We ran SevenNet-0 (machine-learned potential) on L12 PtCu3 and found that its enthalpy of formation is -0.12 eV per atom. As measured, it has a formation enthalpy of -43.19 kJ/mol (powder, direct synthesis calorimetry). We ran r²SCAN+U on trigonal Bi1 Cr1 O6 U1 (P-31c) and found that its enthalpy of formation is -2.44 eV per atom. We ran r²SCAN+U+rVV10 on monoclinic Br3 Li1 Mn1 (P21/m) and found that its enthalpy of formation is -1.41 eV per atom. We ran PET-OMat-S (machine-learned potential) on monoclinic Ag1 Ca1 La1 Se3 (P21/m) and found that its enthalpy of formation is -1.54 eV per atom. We ran HSE06+D3 on rhombohedral Sb2 Se2 Te1 (R3m) and found that its enthalpy of formation is -0.23 eV per atom. When rhombohedral Br1 Ca1 N1 Sr1 (R3m) is calculated with BLYP+D3(BJ), the enthalpy of formation is -2.10 eV per atom. We ran r2SCAN on a sheet of Zr2TiSnTe8 (P2/m) (1 layer) (remark: doubtful: it includes the strain energy of another functional's geometry) and found that its enthalpy of formation is -0.72 eV per atom. When SrSnWO6 (P312) is calculated with PBEsol, the enthalpy of formation is -2.29 eV per atom.